Compound; Symmetry; Theory; Calculated band gap [eV]; measured
ZnTe; Pm-3n; HSE06; 2.1; ZnTe (F-43m): band gap = 2.26 eV